Computed values

With r2SCAN, we obtain for Lu(SeO3)Cl in Pnma (at 300 K) a frequency ω at which the normalized cumulative κL of 100 nm grains reaches 50% of 48 cm⁻¹ and a frequency ω at which the normalized cumulative κL of 100 nm grains reaches 90% of 162 cm⁻¹.
With r2SCAN+rVV10, we obtain for the niobium phosphide (001)/monoclinic zirconia (111̄) interface a minimum atom–atom distance between film and substrate of 2.11 Å.
Calculations on cementite-type tricobalt carbide with r2SCAN yield a shear modulus of elasticity of 70.0 GPa, a modulus of elasticity of 192 GPa, a Poisson's ratio of 0.37, a mass density of 8.69 g/cm³, a bulk modulus of elasticity of 247 GPa and a universal elastic anisotropy (AU) of 6.2. In experiments on it, the density is 8.07 g/cm³ (X-ray density) and the bulk modulus is 237 GPa (synchrotron XRD in a diamond anvil cell).
Calculations on monoclinic GeTe₄Y₄ in C2/m, #12 with r2SCAN+rVV10 yield an electronic density of states at the Fermi level N(EF) of 0.014 per eV per atom.